DFT results

optB88-vdW predicts that monoclinic zinc diarsenide has a computed E_g^dir of 0.230 eV. Measurements on ZnAs2 (P21/c) find a band gap of 1.05 eV (monoclinic, exciton optical spectroscopy).
DSH gives B1 yttrium mononitride (+1.12% [001]/[110] shear strain) a computed E_g^dir of 1.602 eV. In experiments on unstrained YN (Fm-3m), the smallest direct gap is 1.45 eV (powder, optical absorption edge).
sX-LDA gives cubic AgBa2Sb (#225) (using the Ca2AgSb cell parameters) (remark: doubtful: the gap is so narrow that the bands may be crossed or inverted) a computed E_g^dir of 0.370 eV.
HSE12s predicts that tetragonal gallium(III) phosphide (#136) has a computed E_g^dir of 2.091 eV. Experiment gives GaP (F-43m) a smallest direct gap of 2.78 eV (298 K, at zone centre).